According to r2SCAN, PaOs₃B in P6₃/mmc has a formation energy of -0.31 eV/atom.

According to r²SCAN + spin-orbit coupling, electrons in the conduction band of ScAlTeO₆ in P3̄1c has a thermopower S with 1e+18 carriers/cm³ at 600 K of -710 μV/K, a thermopower S with 1e+19 carriers/cm³ at 600 K of -512 μV/K, a thermopower S with 1e+20 carriers/cm³ at 600 K of -316 μV/K and a thermopower S with 1e+21 carriers/cm³ at 600 K of -137 μV/K.

At the HSE06 level, La₃Ce₂UN₆ in C2/m shows a max abs(m) in U atomic spheres of 0.90 Bohr magnetons and a max abs(m) in Ce atomic spheres of 0.87 Bohr magnetons.

At the r2SCAN level, Ti₃Ni₄Si₄ in Immm shows a principal component of the electric field gradient at the nickel site of 1.40 ×10²¹ V/m², a quadrupole asymmetry parameter for nickel of 0.48, an abs(CQ) for Ni of 5.48 MHz and a max. NQR freq. (Ni) of 2.84 MHz.

According to r2SCAN, Zr₆ZnGa₅ in Immm has a NN Zr–Ga separation of 2.91 Å and a NN Zr–Zn separation of 2.95 Å.

At the HSE06 level, Ca3Mn2O7 in Cmc21 shows a calculated energy band gap of 2.67 eV. In experiments on Ca3Mn2O7 (Cmc21), the band gap is 1.29 eV (polycrystal, 295 K, diffuse reflectance).

At the HSE06 level, Ba₃In₂Ge₄ in C2/m shows a density of states within about 0.2 eV of the Fermi energy of 0.069 states/eV per atom.

At the rVV10 level, a 2D sheet of ordered W₀.₈Mo₀.₂S₁.₂Te₀.₈ in Cm (1 layer thick) (remark: doubtful) shows a surface EA of 3.65 eV.